r2SCAN+U gives W2O2(PO4)(P2O7) in P-1, triclinic a bulk modulus of 46 GPa.

r2SCAN+U gives CuMnTeO6 in Pna2_1, orthorhombic a bulk modulus of 186 GPa.

PET-MAD-S 1.6 (machine-learned potential) gives Ag2HgSiS2Te2 in C2, monoclinic a bulk modulus of 41 GPa.

MACE-MPA-0 (machine-learned potential) predicts that intermetallic Co4Pd3Cu in Immm, orthorhombic has a bulk modulus of 173 GPa.

r2SCAN+rVV10 predicts that intermetallic SrBi2 in C2/m, monoclinic has a bulk modulus of 33 GPa.

DFT (PBEsol) gives SrCaNBr in P2/m, monoclinic a bulk modulus of 54 GPa.

SevenNet-l3i5 (machine-learned potential) predicts that Ag2AlBO4 in I-4, tetragonal has a bulk modulus of 147 GPa.

revPBE+D3 gives otavite (CdCO3) in R-3c, rhombohedral a bulk modulus of 96 GPa. Experimentally, it has a bulk modulus of 97 GPa (calcite structure, powder, 300 K, high-pressure energy-dispersive XRD).